First-principles data

According to HSE06 with spin–orbit coupling, n-type conduction in Pd<sub>2</sub>P<sub>2</sub>O<sub>7</sub> (C2/c, no. 15) has a S (300 K, doping 1e+18 cm⁻³) of -611 uV/K, a S (300 K, doping 1e+19 cm⁻³) of -413 uV/K, a S (300 K, doping 1e+20 cm⁻³) of -224 uV/K and a S (300 K, doping 1e+21 cm⁻³) of -89 uV/K. At the PBE0 level, substitutional yttrium on the hafnium site next to substitutional lanthanum on the hafnium site in hafnon (HfSiO<sub>4</sub>) shows a pair binding energy ((La<sub>Hf</sub>–Y<sub>Hf</sub>)[0] formed from La<sub>Hf</sub>[+1] + Y<sub>Hf</sub>[−1], > 0 is attractive) of 0.19 eV, a pair binding energy ((La<sub>Hf</sub>–Y<sub>Hf</sub>)[−1] formed from La<sub>Hf</sub>[0] + Y<sub>Hf</sub>[−1], > 0 is attractive) of 0.02 eV and a pair binding energy ((La<sub>Hf</sub>–Y<sub>Hf</sub>)[−2] formed from La<sub>Hf</sub>[−1] + Y<sub>Hf</sub>[−1], > 0 is attractive) of -0.31 eV. According to r²SCAN+D3(BJ), tetragonal Ti2SiSbTe2 (P-4m2) (constrained to the Ti2SiAsTe2 lattice) has a calculated VBM–CBM gap of 0.00 eV. According to r²SCAN, Nb<sub>3</sub>Mn<sub>8</sub>Zn (Cm, no. 8) has a magnetization of 0.060 T and a spin polarization of the density of states at the Fermi level of 15 %. According to PBEsol, YbTc<sub>2</sub> (P6<sub>3</sub>/mmc, no. 194) has a calculated VBM–CBM gap of 0.00 eV. According to PBEsol+D3(BJ), wurtzite AlN has an electron effective mass m* of 0.30 m₀. According to LDA, Lu<sub>3</sub>GeS<sub>2</sub> (P-3m1, no. 164) (remark: doubtful: it includes the strain energy of another functional's geometry) has a ΔH<sub>f</sub> of -1.66 eV atom⁻¹. At the r²SCAN level, TiV<sub>2</sub>C<sub>3</sub> (P-3m1, no. 164) (spin-orbit: if heavy) shows a line resistivity at 8 nm linewidth and 300 K (square cross-section, r2SCAN with any spin-orbit coupling correction) of 61.1 micro-ohm cm. According to r²SCAN+rVV10, Rb<sub>2</sub>SnBr<sub>2</sub>F<sub>4</sub> (I4/mmm, no. 139) has an electron effective mass m* of 0.51 m₀. At the r²SCAN+rVV10 level, K<sub>4</sub>Y<sub>3</sub>PuSe<sub>8</sub> (R-3m, no. 166) shows a V<sub>zz</sub>(Y) of 1.31 ×10²¹ V/m² and an EFG asymmetry parameter η at the Y site of 0.14. According to r²SCAN, Sc<sub>3</sub>Pd<sub>4</sub>Ga<sub>2</sub> (C2/m, no. 12) has a Sc 3d PDOS at E<sub>F</sub> (states/eV/Sc atom) of 0.62, a Pd 4d PDOS at E<sub>F</sub> (states/eV/Pd atom) of 0.17, a Ga 4s PDOS at E<sub>F</sub> (states/eV/Ga atom) of 0.023 and a Ga 4p PDOS at E<sub>F</sub> (states/eV/Ga atom) of 0.50. According to r²SCAN+rVV10, Fm-3m NaH(100) on I4/mmm Sr4As2O(001) has a work of separation of 0.382 J/m^2, a shortest interatomic distance across the interface of 2.64 Å and an interfacial dipole of -0.222 eV. At the PBEsol level, Hf<sub>6</sub>NiSb<sub>2</sub> (P-62m, no. 189) shows a calculated density of 12.66 g/cm3, an energy above the convex hull of competing phases of -65 meV/atom and a N(E<sub>F</sub>) of 0.59 per eV per atom. According to r²SCAN, a (01-15)-oriented ScGaO<sub>3</sub> surface (R-3, no. 148) has a surface energy σ of 1.39 J/m^2. According to HISS, NiGe (C2/m) has an average volume per atom of 12.9 Å^3/atom. When NiGe (Pnma) is measured, the volume is 13.40 Å³/atom (diffraction). At the r²SCAN+rVV10 and r²SCAN level, o-SiP shows an average LO phonon energy of 53 meV. At the r²SCAN level, a neutral Si vacancy in Sc7Si2Te2 (Imm2) (Si-rich) shows a ΔE<sub>f</sub> without atomic relaxation of 3.38 eV and a Δμ<sub>tot</sub> of 0.1 μB. At the HSE06 level, ScCoGa5 (P4/mmm) shows an average volume per atom of 15.8 Å^3/atom. At the r²SCAN level, BaPdPtSn2 (I-4m2) shows a V<sub>zz</sub>(Ba) of -6.53 ×10²¹ V/m², an EFG asymmetry parameter η at the Ba site of 0.00, a magnitude of the Ba quadrupole coupling constant of 37.2 MHz, a frequency of the uppermost Ba NQR line of 18.6 MHz, a V<sub>zz</sub>(Pd) of 2.58 ×10²¹ V/m² and an EFG asymmetry parameter η at the Pd site of 0.00. At the r²SCAN with spin–orbit coupling level, Rb2HfTeO6 (Fm-3m) shows a VB split-off energy of 0.018 eV, a valence-band spin splitting Δ<sub>v</sub> of 0.00 meV, a linear-in-k valence-band spin-splitting parameter of 0.00 eV Å, a CB spin splitting of 0.00 meV and a CB spin-splitting coefficient α of 0.00 eV Å. At the strained cells' levels (r²SCAN, without spin-orbit coupling) level, Hf<sub>2</sub>N<sub>2</sub>S (Immm, no. 71) shows a deformation potential constant for holes of 1.3 eV. According to HSE06, GeAs (P-3m1, no. 164) has a calculated min. direct gap of 0.54 eV. When GeAs (monoclinic layered, C2/m) is measured, the band gap is 0.8 eV (single crystal, 77 K, scanning tunnelling spectroscopy). According to r²SCAN, Gd<sub>3</sub>IO<sub>8</sub> (Cmcm, no. 63) has an electron effective mass m* of 0.87 m₀. At the r²SCAN level, Pd<sub>3</sub>Bi<sub>2</sub>S<sub>2</sub> (I2<sub>1</sub>3, no. 199) shows an elastic constant C<sub>11</sub> of 99.4 GPa, an elastic constant C<sub>12</sub> of 58.8 GPa and an elastic constant C<sub>44</sub> of 12.5 GPa. At the r²SCAN level, NaP<sub>2</sub> (C2/m, no. 12) (at 600 K) shows a κ<sub>ph</sub> ∥ a of 0.71 W/m·K, a lattice thermal conductivity κ<sub>l</sub> in the b direction of 3.0 W/m·K and a κ<sub>L</sub>,c of 0.81 W/m·K. At the r²SCAN+rVV10 level, C<sub>18</sub>H<sub>18</sub>N<sub>4</sub>O<sub>10</sub>S<sub>2</sub> (P-1, no. 2) shows an average Bader volume per C atom of 10.6 Å^3, an average Bader volume per H atom of 4.7 Å^3, an average Bader volume per O atom of 16.9 Å^3, an average Bader volume per N atom of 9.4 Å^3 and an average Bader volume per S atom of 5.0 Å^3. At the evGW0@r²SCAN level, HfZr<sub>2</sub>TiO<sub>8</sub> (I4/mmm, no. 139) shows a strong optical absorption onset E<sub>onset</sub> at 10 μm⁻¹ of 4.240 eV, a reflectance at 589 nm of 16.15 %, a refractive index n (λ = 589 nm) of 2.344, an extinction coefficient k at 589 nm of 0.000, a refractive index n (λ = 193 nm) of 2.911 and an extinction coefficient k at 193 nm of 0.907. According to r²SCAN+rVV10, BiPd2Te3 (P-3m1) has an average volume per atom of 25.1 Å^3/atom. According to r²SCAN+rVV10, C12H8Cl5NO (P-1) has an average Bader volume per C atom of 9.4 Å^3, an average Bader volume per H atom of 5.7 Å^3, an average Bader volume per O atom of 17.0 Å^3, an average Bader volume per N atom of 13.9 Å^3 and an average Bader volume per Cl atom of 27.9 Å^3. At the r²SCAN+rVV10 level, TaB<sub>2</sub>(10-12) grown on Cu<sub>2</sub>MgSiSe<sub>4</sub>(010) shows a shortest interatomic distance across the interface of 2.08 Å and an interfacial dipole of -0.39 eV. At the r²SCAN level, Sr2Ag(BO3)2 (C2/m) (at 300 K) shows a lattice contribution to the thermal conductivity of 2.6 W/m·K, a k<sub>L</sub> (no isotope scattering) of 2.6 W/m·K, a lattice thermal conductivity κ<sub>L</sub> for 100 nm grains of 2.1 W/m·K, a lattice thermal diffusivity of 1.1 mm²/s, a volumetric heat capacity at constant volume of 2.31 MJ/(m³ K) and an anharmonic phonon linewidth as a percentage of phonon frequency (weighted by heat capacity) of 3.5. According to r²SCAN+rVV10, KAcSnSe<sub>3</sub> (P2<sub>1</sub>/m, no. 11) has a V<sub>zz</sub>(K) of 1.00 ×10²¹ V/m², an EFG asymmetry parameter η at the K site of 0.79, a magnitude of the K quadrupole coupling constant of 1.46 MHz, a frequency of the uppermost K NQR line of 0.805 MHz, a V<sub>zz</sub>(Ac) of 13.0 ×10²¹ V/m² and an EFG asymmetry parameter η at the Ac site of 0.89.